Computed values

HSE06+D3 predicts that rhombohedral MgZnAsI (space group #166) (remark: without LO-TO splitting) has a highest zone-center phonon of 293 cm-1.
r2SCAN gives NbNiGe (space group Pnma) (remark: without LO-TO splitting) a highest zone-center phonon of 304 cm-1.
r2SCAN predicts that tetragonal Hg₆S₃Se₂Te (space group #115) (remark: without LO-TO splitting) has a highest zone-center phonon of 238 cm-1.
rVV10 predicts that In6S2Se2Te5 (space group C2/m) (remark: without LO-TO splitting) has a highest zone-center phonon of 248 cm-1.
r2SCAN gives PbZn3Se3Te (space group R3m) (remark: without LO-TO splitting) a highest zone-center phonon of 216 cm-1.
r2SCAN+D3(BJ) gives NaH2N (space group P-421m) (-1.5% biaxial strain in the (001) plane, other dimensions held) (remark: without LO-TO splitting) a highest zone-center phonon of 3390 cm-1. Measurements on unstrained NaH2N (Fddd) find a highest zone-centre phonon of 3261 cm⁻¹ (powder, 295 K, Raman spectroscopy).
Stillinger-Weber (force field) predicts that rhombohedral Hg₄S₂SeTe (space group #160) (remark: without LO-TO splitting) has a highest zone-center phonon of 336 cm-1.
PBEsol predicts that monoclinic ScNbS₄ (space group #13) (remark: without LO-TO splitting) has a highest zone-center phonon of 422 cm-1.
r2SCAN predicts that tetragonal CuNb₂Sb₃ (space group #115) (ε_[001] = -0.75%, uniaxial) (remark: without LO-TO splitting) has a highest zone-center phonon of 228 cm-1.
PBEsol predicts that monoclinic SrAuO₂ (space group #12) (remark: without LO-TO splitting) has a highest zone-center phonon of 581 cm-1.
HSE06 predicts that monoclinic Ta₅Rh (space group #12) (remark: without LO-TO splitting) has a highest zone-center phonon of 194 cm-1.
PBEsol+U gives monoclinic V₂O₃ (remark: without LO-TO splitting) a highest zone-center phonon of 645 cm-1.
r2SCAN predicts that cubic CaMnAu₂ (space group #225) (remark: without LO-TO splitting) has a highest zone-center phonon of 228 cm-1.
r2SCAN predicts that rhombohedral Ag₃Bi₃ZrS₈ (space group #166) (remark: has imaginary modes; without LO-TO splitting) has a highest zone-center phonon of 295 cm-1.
r2SCAN predicts that Ba2Hg3Ga (space group Pmm2) (remark: without LO-TO splitting) has a highest zone-center phonon of 137 cm-1.
SOGGA predicts that AlB2-type YSi₂ (ε_[0001] = -0.8%, uniaxial) (remark: without LO-TO splitting) has a highest zone-center phonon of 426 cm-1.